Computed values

Formula & Space group & Functional & Calculated band gap [eV] & measured \\
\hline
Pb$_{3}$(AsO$_{4}$)$_{2}$ & P2$_{1}$/c & hybrid DFT (HSE06) & 4.72 & - \\
SbTaO$_{4}$ & Pnc2 & hybrid DFT (HSE06) & 3.93 & SbTaO4 (Pna21): band gap = 3.7 eV (powder, diffuse reflectance) \\
LaPd$_{2}$Ga & P6$_{3}$/mmc & hybrid DFT (HSE06) & 0.00 & - \\
CuFeO(AsO$_{4}$) & Pnma & DFT (r2SCAN) & 1.36 & - \\